Calculated properties

Mn5OF11 (P1) by r2SCAN+U shifted to the HSE06 gap -> static refractive index n(0) 1.92, optical dielectric constant 3.70, index of refraction n for 589 nm light 2.00, long-wavelength refractive-index anisotropy 0.348, birefringence at a wavelength of 589 nm 1.086, optical absorption edge at 1 μm⁻¹ (direct transitions only) 1.61 eV
WNCl3 (P-1) by r2SCAN+rVV10 shifted to the HSE06 gap -> static refractive index n(0) 2.21, optical dielectric constant 4.86, index of refraction n for 589 nm light 2.39, long-wavelength refractive-index anisotropy 0.066, birefringence at a wavelength of 589 nm 0.086, Abbe number (νd) 6.8
C12H12O6P2Pb (C2/c) by r2SCAN+rVV10 shifted to the HSE06 gap -> static refractive index n(0) 1.78, optical dielectric constant 3.16, index of refraction n for 589 nm light 1.82, long-wavelength refractive-index anisotropy 0.172, birefringence at a wavelength of 589 nm 0.196, Abbe number (νd) 28
GdH2Br (R-3m) by r2SCAN+rVV10 shifted to the HSE06 gap -> static refractive index n(0) 2.22, optical dielectric constant 4.95, index of refraction n for 589 nm light 2.33, long-wavelength refractive-index anisotropy 0.121, birefringence at a wavelength of 589 nm 0.169, optical absorption edge at 1 μm⁻¹ (direct transitions only) 2.98 eV
Rb3Cd2PdF9 (P-3m1) by r2SCAN shifted to the HSE06 gap -> static refractive index n(0) 1.55, optical dielectric constant 2.40, index of refraction n for 589 nm light 1.57, long-wavelength refractive-index anisotropy 0.013, birefringence at a wavelength of 589 nm 0.019, Abbe number (νd) 39
Cu3Fe2(SeO3)6 (P21/c) by r2SCAN+U shifted to the HSE06 gap -> static refractive index n(0) 1.95, optical dielectric constant 3.81, index of refraction n for 589 nm light 2.01, long-wavelength refractive-index anisotropy 0.092, birefringence at a wavelength of 589 nm 0.098, Abbe number (νd) 20
MnSiO3 (I41/a) by r2SCAN+U shifted to the HSE06 gap -> static refractive index n(0) 1.80, optical dielectric constant 3.23, index of refraction n for 589 nm light 1.82, long-wavelength refractive-index anisotropy 0.000, birefringence at a wavelength of 589 nm 0.000, Abbe number (νd) 57; vs lab value: MnSiO3 (rhodonite, P-1): refractive index = 1.733 (at 589 nm), size of the birefringence = 0.013 (single crystal, at 589 nm)
CsLi2(OH)3 (P21/m) by r2SCAN shifted to the HSE06 gap -> static refractive index n(0) 1.59, optical dielectric constant 2.51, index of refraction n for 589 nm light 1.60, long-wavelength refractive-index anisotropy 0.020, birefringence at a wavelength of 589 nm 0.020, Abbe number (νd) 57
NiF3 (P2/m) by r2SCAN+U+rVV10 shifted to the HSE06 gap -> static refractive index n(0) 1.45, optical dielectric constant 2.10, index of refraction n for 589 nm light 1.46, long-wavelength refractive-index anisotropy 0.134, birefringence at a wavelength of 589 nm 0.139, Abbe number (νd) 74
SrAgSbTe3 (P21/m) by r2SCAN+rVV10 shifted to the HSE06 gap -> static refractive index n(0) 3.61, optical dielectric constant 13.0, index of refraction n for 589 nm light 4.67, long-wavelength refractive-index anisotropy 0.207, birefringence at a wavelength of 589 nm 0.518, optical absorption edge at 1 μm⁻¹ (direct transitions only) 1.48 eV
CaZn2Sb2 (P-3m1) by r2SCAN+rVV10 shifted to the HSE06 gap -> static refractive index n(0) 3.59, optical dielectric constant 12.9, index of refraction n for 589 nm light 4.42, long-wavelength refractive-index anisotropy 0.130, birefringence at a wavelength of 589 nm 0.280, optical absorption edge at 1 μm⁻¹ (direct transitions only) 1.10 eV
CuWO4 (P-1) by r2SCAN shifted to the HSE06 gap -> static refractive index n(0) 2.14, optical dielectric constant 4.59, index of refraction n for 589 nm light 2.21, long-wavelength refractive-index anisotropy 0.303, birefringence at a wavelength of 589 nm 0.363, Abbe number (νd) 22; vs lab value: electronic permittivity = 4.5 (along c, fit to index dispersion from interference fringes)